Experiment gives CdTe (F-43m) a band gap of 1.45 eV (298 K). With HSE06, we obtain for CdTe a calculated E_g^dir of 1.54 eV.

With HSE06, we obtain for cubic YMgTl (F-43m, #216) a calculated E_g^dir of 0.64 eV.

Calculations on anti-K2NiF4-type K4OBr2 with HSE06 yield a calculated E_g^dir of 2.19 eV.

As measured, BaTiS3 (hexagonal room-temperature phase, P63cm) has a band gap of 0.3 eV (300 K, scanning tunnelling spectroscopy). Calculations on hexagonal BaTiS3 (P63mc, #186) with HSE06 yield a calculated E_g^dir of 0.73 eV.

With HSE06, we obtain for Tl2HfO2F2 (I4/mmm) a calculated E_g^dir of 4.20 eV, a theoretical density of 8.23 g/cc and a decomposition energy (negative if stable) of 42 meV/atom.

With HSEsol, we obtain for orthorhombic K2PdAs2 (Cmcm, #63) a calculated E_g^dir of 1.63 eV, a theoretical density of 4.02 g/cc and a decomposition energy (negative if stable) of -90 meV/atom.

Calculations on tetragonal KCuZnS2 (I-4m2, #119) with r2SCAN yield a calculated E_g^dir of 1.67 eV.

With HSE06, we obtain for tetragonal Pd2SnWS4 (I-42m, #121) a calculated E_g^dir of 0.65 eV.

With r2SCAN, we obtain for rhombohedral YScO3 (R-3, #148) a calculated E_g^dir of 5.12 eV.

Calculations on Pa2VS5 (C2/c) with r2SCAN yield a calculated E_g^dir of 0.40 eV.

Calculations on Fe3CrO6 (R32) with r²SCAN+U yield a calculated E_g^dir of 2.26 eV.

With r2SCAN, we obtain for orthorhombic BiAuO3 (Pnma, #62) a calculated E_g^dir of 1.16 eV.

Calculations on trigonal K2Ta2WO9 (P3m1, #156) with HSE06 yield a calculated E_g^dir of 3.58 eV and a calculated energy gap including spin-orbit interaction of 3.22 eV.

With HSE06, we obtain for tetragonal InSn2Br5 (I4/mcm, #140) a calculated E_g^dir of 2.89 eV.

Calculations on orthorhombic KAuTe (Cmcm, #63) with HSE06 yield a calculated E_g^dir of 2.76 eV.

With HSE06, we obtain for O3-NaCoO2 a calculated E_g^dir of 4.23 eV.

Calculations on trigonal SmBiO2S (P3m1, #156) with HSE06 (remark: 4f levels left out) yield a calculated E_g^dir of 3.80 eV.

Measurements on Bi4O7 (P-1) find a band gap of 1.89 eV (optical gap quoted from earlier work). With HSE06, we obtain for Bi4O7 (P212121) a calculated E_g^dir of 2.02 eV and a calculated energy gap including spin-orbit interaction of 1.86 eV.

With HSE06, we obtain for monoclinic (PBrCl3)(I3) (P21/m, #11) a calculated E_g^dir of 2.26 eV.

With HSE06, we obtain for CsRbAu2 (Fm-3m) a calculated E_g^dir of 1.65 eV.

Calculations on AgHg2Te2I (Cm) with HSE06+D3 yield a calculated E_g^dir of 0.66 eV, a theoretical density of 7.30 g/cc and a decomposition energy (negative if stable) of 32 meV/atom.

With HSE06, we obtain for cubic RhPSe (P213, #198) a calculated E_g^dir of 2.11 eV.

Calculations on monoclinic MoCl2 (C2/m, #12) with r²SCAN+U+rVV10 yield a calculated E_g^dir of 3.62 eV.

Measurements on LiBaF3 (Pm-3m) find a band gap of 9.8 eV and a density of 5.237 g/cm³ (cubic, 293 K, X-ray density). Calculations on cubic perovskite LiBaF3 with HSE06 yield a calculated E_g^dir of 8.73 eV, a theoretical density of 5.24 g/cc and a decomposition energy (negative if stable) of 18 meV/atom.